First-principles data

At the SevenNet-0 (machine-learned potential) level, Ca4Mg4SiGe3 in I4mm, tetragonal shows a cell volume per atom of 23.8 A^3/atom. According to r2SCAN0, alpha-Zn2V2O7 in C2/c, monoclinic has a cell volume per atom of 13.0 A^3/atom. Experimentally, Zn2V2O7 (C2/m) has a volume of 12.71 Å³/atom (diffraction). According to r2SCAN, Co2Ni5Pt2 in C2/m has a cell volume per atom of 11.8 A^3/atom. At the HSE06 level, Ga2GeSe in R3m, rhombohedral shows a cell volume per atom of 24.3 A^3/atom.